Simulation summary

According to HISS, TiHfCN (I-4m2) has a V/N of 11 Å3/atom. According to HSE, PtPd2Nb (P4/mmm, tetragonal) has a V/N of 15 Å3/atom. At the r²SCAN level, ZnAuPtBa2 (P21/m, monoclinic) shows a V/N of 30 Å3/atom. At the r²SCAN level, ScO2 (P42/mnm, tetragonal) shows a V/N of 13 Å3/atom. According to GGA-PBEsol, PbCdNa2O4 (I-42m, tetragonal) has a V/N of 17 Å3/atom. According to HSE, Cu4Ge (I4/m, tetragonal) has a V/N of 13 Å3/atom. According to r²SCAN, ordered NaMg1.2Zn0.8AlS4 (I-4, tetragonal) has a V/N of 22 Å3/atom. According to r²SCAN, Sc6PtS4 (Cmcm, orthorhombic) has a V/N of 19 Å3/atom. According to r²SCAN, Ag3RuSc4 (P4/mmm, tetragonal) has a V/N of 19 Å3/atom. At the r²SCAN level, CuPF6 (Fm-3m) shows a V/N of 14 Å3/atom. At the r²SCAN+rVV10 level, In4PH4I5 (P2, monoclinic) shows a V/N of 28 Å3/atom. Experiment gives unstrained TiO (Fm-3m) a volume of 9.11 Å³/atom (diffraction). According to LDA, TiO (P-62m) (-1.6% biaxial strain in the (10-10) plane) has a V/N of 10 Å3/atom. According to r²SCAN, WYAs3 (P21/m, monoclinic) (-1.5% biaxial strain parallel to (001)) has a V/N of 30 Å3/atom. According to r²SCAN, LaAl2 (P6/mmm) has a V/N of 26 Å3/atom. At the r²SCAN level, Al2CO (P-4m2, tetragonal) shows a V/N of 11 Å3/atom. In the lab, ZnAs2 (P21/c) shows a volume of 23.29 Å³/atom (diffraction). According to r²SCAN, ZnAs2 (P21/c, monoclinic) has a V/N of 23 Å3/atom. According to r²SCAN+rVV10, Hg2Sb3 (P-31m) has a V/N of 34 Å3/atom. According to r²SCAN+U, BaMo3B4O12 (C2, monoclinic) has a V/N of 11 Å3/atom. According to r²SCAN+rVV10, KCs4H3F2 (Immm, orthorhombic) has a V/N of 27 Å3/atom. Experimentally, CoIn2 (Fddd) at ambient pressure has a volume of 18.46 Å³/atom (diffraction). At the PET-OMat-S (machine-learned potential) level, CoIn2 (Fddd) (at 5 GPa) shows a V/N of 18 Å3/atom. According to r²SCAN+U, NiCuF6 (R-3, rhombohedral) has a V/N of 11 Å3/atom. At the PBEsol+D3 level, BaNa2SiSe4 (I-42m, tetragonal) shows a V/N of 27 Å3/atom. According to GGA-PBEsol, ordered Ta0.5Nb1.5AsN (Cm, monoclinic) has a V/N of 14 Å3/atom. At the GGA-PBEsol level, Cd2SiO4 (P-3m1) shows a V/N of 13 Å3/atom.